Compound & Space group & Case & Method & Remark & Result & observed \\
\hline
tetragonal Ba$_2$NbMo$_3$P$_4$ & #132 & - & PBE & - & magnetic moment per atom 0.00 Bohr magnetons per atom & - \\
LiZnGa & Pnma & - & r²SCAN, for the best-conducting or the mean polarisation & - & energy of the lowest-lying plasmon mode for the most conducting or the mean polarization 13.16 eV & - \\
Rb2CuCl4 & Cmce & - & r²SCAN & - & crystal density 3.12 g/cm3; formation energy ΔE$_{cp}$ relative to the most competing phases -15 meV atom⁻¹; cohesive energy 3.15 eV per atom & - \\
rock-salt scandium monosulfide & - & - & PBEsol & without LO-TO splitting & highest optical phonon frequency at Γ 326 cm⁻¹ & - \\
tetragonal Pd$_8$Pt$_{11}$Zn$_5$ & #123 & - & r²SCAN & - & difference in reflectivity between polarization directions at a wavelength of 633 nm 4 points; mean interband contribution to Im ε between 800 and 2500 nm 72.7; average 400–700 nm optical absorption per particle volume for a small spherical nanoparticle in water 16.3 μm² per μm³ & - \\
MnCrVO4 & Imma & - & r²SCAN & - & magnetic moment per atom 0.43 Bohr magnetons per atom & - \\
tetragonal CsKH$_2$F$_4$ & #97 & +2.4% biaxial strain in (001), no Poisson relaxation & PBEsol & - & mean nearest-neighbour (NN) spacing 1.611 Å; min. Cs–1NN distance 2.990 Å; largest Cs–ligand distance in the first coordination shell 2.990 Å & - \\
MgCrO4 & Cmcm & - & r²SCAN & - & crystal density 3.22 g/cm3; cohesive energy 5.04 eV per atom & - \\
Cs2AgBiBr6 & Fm-3m & - & r²SCAN, of the electrons alone, at long wavelengths & - & birefringence δ 0.000; real part of the refractive index 2.146 & - \\
monoclinic Cd$_7$In$_2$Te$_{10}$ & #5 & - & r²SCAN+rVV10 & - & hole effective mass in the heaviest direction 1.23 mₑ; splitting between the top two valence bands at the VBM 0.00 eV; closest approach in energy of the next band to the lowest conduction band in the vicinity of the CBM 1.09 eV; smallest energy separation to the next band among states near the valence band maximum 0.00 eV; splitting between the spin-up and spin-down conduction band minima 0.00 eV; energy separation between the VBM and the opposite-spin valence band edge 0.00 eV & - \\
hexagonal AuIn$_2$Sn & #187 & - & r²SCAN & - & (ρλ)_c 8.412 10⁻¹⁶ Ω m² & - \\
PbThTe & I4/mmm & - & r²SCAN+rVV10 & - & crystal density 10.34 g/cm3; formation energy ΔE$_{cp}$ relative to the most competing phases -93 meV atom⁻¹; cohesive energy 5.03 eV per atom; Fermi-level density of states 0.25 per eV per atom & - \\
rhombohedral cesium lead fluoride (CsPbF$_3$) & #161 & - & r²SCAN+rVV10 & - & maximum electromechanical coupling coefficient k_t² 9.1 %; piezoelectric coefficient e$_{33}$ along the direction of its maximum 0.75 C/m² & - \\
wurtzite magnesium telluride (11$\bar{2}$0) & #186 & 4.6 Å slab & r²SCAN & - & calculated E$_{gap}$ 3.50 eV & bulk MgTe (β, wurtzite, P63mc): band gap 3.49 eV (direct) \\
face-centered cubic palladium & - & shear strain of +2.25% between the [110] and [001] directions & r²SCAN & - & room-temperature resistivity 9.6 μΩ-cm & unstrained Pd (fcc, Fm-3m): resistivity 10.5 μΩ cm (295 K) \\
Au2O3 & Fdd2 & - & LDA & - & calculated E$_{gap}$ 0.74 eV & - \\
zinc-blende AlP & F-43m & - & LDA & - & cell volume per atom 20.2 Å³/atom & - \\
cubic LiLuPdSn & #216 & - & r²SCAN+rVV10 & - & heat of formation -0.83 eV per atom & - \\
orthorhombic KGd$_2$CuS$_4$ & #63 & - & r²SCAN & - & magnetic moment per atom 0.00 Bohr magnetons per atom & - \\
orthorhombic germanium dichloride (GeCl$_2$) & #62 & - & r²SCAN+rVV10 & - & calculated E$_{gap}$ 3.26 eV & - \\
hexagonal NaTaS$_2$ & #194 & - & r²SCAN & - & cell volume per atom 17.6 Å³/atom & - \\
rhombohedral TiWC$_2$ & #166 & - & r²SCAN & - & crystal density 10.42 g/cm3; formation energy ΔE$_{cp}$ relative to the most competing phases 92 meV atom⁻¹; cohesive energy 7.47 eV per atom; Fermi-level density of states 0.29 per eV per atom & - \\
orthorhombic In$_4$As$_2$Se$_3$ & #44 & - & r²SCAN & - & crystal density 5.23 g/cm3; formation energy ΔE$_{cp}$ relative to the most competing phases 11 meV atom⁻¹; cohesive energy 3.09 eV per atom & - \\
tetragonal TbMn$_2$Ge$_2$ & #139 & - & PBE & - & crystal density 8.14 g/cm3; formation energy ΔE$_{cp}$ relative to the most competing phases -38 meV atom⁻¹; Fermi-level density of states 0.48 per eV per atom & - \\
cubic Ag$_3$Pt & #221 & - & PBE & - & Debye temperature from elastic wave velocities 215.0 K & - \\
cubic K$_3$OI & #221 & - & PBEsol & - & calculated minimum vertical band gap 1.084 eV & - \\
rhombohedral ZnCoO$_2$ & #166 & - & r²SCAN+U & - & crystal density 6.68 g/cm3 & - \\
D022 vanadium trialuminide & - & (001) biaxial strain, ε = +1% & r²SCAN & - & mean magnitude of the group velocity on the Fermi surface 2.221 10⁵ m/s; elastic strain energy 2.889 meV atom⁻¹; avg. in-plane stress (+ = tension) 3.123 GPa & - \\
wurtzite CdS & P63mc & at 2 GPa & HSE06@PBE & - & calculated E$_{gap}$ 2.19 eV & CdS (hexagonal, P63mc) at ambient pressure: band gap 2.42 eV \\
rhombohedral IGZO (InGaZnO$_4$) & #160 & neutral Va$_{\mathrm{Ga}}$, pure-element reservoirs, 28-atom supercell & PBE & doubtful: it includes the strain energy of another functional's geometry & ΔE$_f$ 8.03 eV & - \\
hexagonal Be$_5$BCN$_3$ & #187 & - & HSE06 & - & magnetic moment per atom 0.00 Bohr magnetons per atom & - \\
zinc-blende boron phosphide & - & [111] axis strained uniaxially by +1.2% & PBEsol & - & lattice parameter a 4.535 Å; crystal density 2.975 g/cm3; mean nearest-neighbour (NN) spacing 1.960 Å; min. B–1NN distance 1.960 Å; largest B–ligand distance in the first coordination shell 1.975 Å; mean ε$_{trans}$ -0.109 % & unstrained BP (F-43m): density 2.9 g/cm³; unstrained BP (zinc blende, F-43m): a = 4.538 Å (single crystal, 100 K, single-crystal XRD) \\